{"formula": "CaZrIr2Al intermetallic", "sg": "I-4m2, #119", "xc": "r²SCAN", "Ca 3d partial density of states at the Fermi level per eV per Ca atom": 0.23, "Zr 4d partial density of states at the Fermi level per eV per Zr atom": 0.64, "Ir 5d partial density of states at the Fermi level per eV per Ir atom": 0.31, "Al 3p partial density of states at the Fermi level per eV per Al atom": 0.27}
{"formula": "scandium sulfide Sc2S3", "sg": "Fddd, #70", "xc": "r²SCAN", "volume [Å^3/atom]": 21.4}
{"formula": "vanadium sulfide V7S8", "sg": "P-1, #2", "xc": "PBEsol+U", "high-frequency relative permittivity": 16.8, "ionic dielectric constant ε_ion": 3.55, "refractive index n": 4.10, "n_max − n_min": 1.762, "normal-incidence reflectance below the band gap": 0.369, "electronic polarizability α_e [Å³ per formula unit]": 48.8}
{"formula": "barium magnesium bismuth antimonide Ba2Mg2Bi2Sb", "sg": "C2/m, #12", "xc": "r2SCAN+rVV10", "Sb 5s orbital occupancy per atom": 1.8, "barycentre of the filled part of the Sb 5s band referenced to the valence band edge E_v [eV]": -8.55, "Sb 5p orbital occupancy per atom": 4.9, "barycentre of the filled part of the Sb 5p band referenced to the valence band edge E_v [eV]": -1.53}
{"formula": "silver zinc aluminum fluoride AgZnAlF6", "sg": "P-31c, #163", "case": "Pm_Ag", "xc": "DD-RSH-CAM", "remark": "further charges may be stable; 4f levels left out", "double donor level (+2/+1) above E_v [eV]": 7.35, "double donor level (+2/+1) below E_c [eV]": 1.33}
{"formula": "Hg4Zn2SeTe5", "sg": "Cm", "xc": "PET-MAD-S 1.6 (machine-learned potential)", "bulk modulus B [GPa]": 42}
{"formula": "gold tin iridium sulfide AuSnIrS3", "sg": "Cmcm, #63", "xc": "r²SCAN", "solar-weighted absorptance of an optically thick sample [%]": 61, "visible light transmittance of a 10 nm film [%]": 33, "width of the hyperbolic region [eV]": 0.00, "average imaginary part of the interband relative permittivity (800–2500 nm)": 7.2}
{"formula": "Cs5TaO4Cl2", "sg": "Amm2, #38", "xc": "r2SCAN+rVV10", "average Cs Bader charge [e]": 0.85, "average Ta Bader charge [e]": 2.73, "average O Bader charge [e]": -1.32, "average Cl Bader charge [e]": -0.84}
{"formula": "CdSnAsP", "sg": "I2_12_12_1, #24", "xc": "r2SCAN+rVV10 and r2SCAN", "stiffness matrix element C44 [GPa]": 39.0, "stiffness matrix element C55 [GPa]": 38.1, "stiffness matrix element C66 [GPa]": 37.9}
{"formula": "cubic perovskite SrTiO3", "xc": "r²SCAN", "theoretical band gap [eV]": 2.26, "experimental value": "band gap 3.25 eV (cubic perovskite)"}
{"formula": "Ta6NiRu", "sg": "Pm-3", "xc": "r²SCAN", "modulus of rigidity [GPa]": 106, "Young's modulus E [GPa]": 277, "Poisson coefficient": 0.30, "volumetric mass density [g/cc]": 15.6, "bulk modulus under hydrostatic loading [GPa]": 229, "universal elastic anisotropy (A_U)": 0.70}
{"formula": "alpha-ThSi2-type LaGe2", "case": "(105) face, top layer Ge, then La, Ge and Ge", "xc": "r²SCAN", "out-of-plane displacement of outer germanium atoms (positive away from the slab centre) [Å]": -0.20}
{"formula": "CaTaNb2O8", "sg": "Cmmm", "xc": "r²SCAN", "Ta quadrupolar coupling constant C_Q (absolute value) [MHz]": 884, "principal EFG component V_zz at the Nb site [×10²¹ V/m²]": 6.97, "quadrupole asymmetry parameter for niobium": 0.41, "Nb quadrupolar coupling constant C_Q (absolute value) [MHz]": 54.0, "frequency of the uppermost Nb NQR line [MHz]": 8.87}
{"formula": "sodium lithium scandium fluoride Na2LiScF6", "sg": "P2_1/c, #14", "xc": "r²SCAN", "theoretical minimum direct band gap [eV]": 7.92}
{"formula": "tantalum nitride TaN", "sg": "Pm-3m, #221", "xc": "MS0", "volume [Å^3/atom]": 12.5, "experimental value": "TaN (P6/mmm): volume 11.31 Å³/atom (diffraction)"}
{"formula": "Hg3PtSn8 intermetallic", "sg": "Pm-3m, #221", "xc": "LDA", "formation enthalpy [eV/atom]": -0.04}
{"formula": "strontium lanthanum gallium oxide SrLaGaO4", "sg": "I4mm, #107", "case": "T/K = 300", "xc": "r²SCAN", "100 × F_cubic/F_harmonic at classical thermal displacements": 13, "percent 4-phonon contribution to τ⁻¹ of heat-carrying phonons": 17, "percentage contribution of tunneling to thermal conductivity": 11}
{"formula": "P63/m Si3N4(10-10) on Fm-3m Rb2Te(111)", "xc": "r2SCAN+rVV10", "work of interfacial separation [J m⁻²]": 0.741, "shortest film–substrate distance [Å]": 2.54, "interfacial dipole [eV]": 2.12}
{"formula": "lithium cobalt oxide (0001) [R-3m] grown on tin dioxide (101) [P4_2/mnm]", "xc": "r2SCAN+rVV10", "work of interfacial separation [J m⁻²]": 1.35, "shortest film–substrate distance [Å]": 1.87, "interfacial dipole [eV]": -3.07}
{"formula": "Rh3SnBi2", "sg": "Cmcm", "xc": "r²SCAN", "bare conduction-electron plasma energy E_p [eV]": 5.34, "lowest unscreened intraband plasma energy over electric-field directions [eV]": 4.62, "lowest bulk plasmon energy [eV]": 15.78, "−ε_1/ε_2 at 633 nm": 0.48, "solar-weighted absorptance of an optically thick sample [%]": 38, "visible light transmittance of a 10 nm film [%]": 36}
{"formula": "yttrium palladium germanide Y3Pd2Ge3", "sg": "Cmcm, #63", "xc": "r²SCAN", "interband ε_2 at 0.5 eV": 25, "interband ε_2 at 0.75 eV": 37, "interband ε_2 at 1 eV": 30, "interband ε_2 at 1.25 eV": 21, "interband ε_2 at 1.5 eV": 19, "interband ε_2 at 2 eV": 16}
{"formula": "Hf2RuPdAs2", "sg": "I-42d", "xc": "r²SCAN", "hole effective mass (harmonic mean over directions) [m_0]": 0.286}
{"formula": "Ba6Sn2NF", "sg": "Fm-3m", "case": "(110) surface, ending in 2 Ba over Ba2Sn2NF", "xc": "r2SCAN+rVV10", "specific surface energy [J m⁻²]": 0.70}
{"formula": "thallium titanium oxide Tl2TiO3", "sg": "Pnma, #62", "case": "free carriers (electrons)", "xc": "HSE06+SOC", "thermopower S with 1e+18 carriers/cm³ at 900 K [μV K⁻¹]": -575, "thermopower S with 1e+19 carriers/cm³ at 900 K [μV K⁻¹]": -380, "thermopower S with 1e+20 carriers/cm³ at 900 K [μV K⁻¹]": -208, "thermopower S with 1e+21 carriers/cm³ at 900 K [μV K⁻¹]": -89}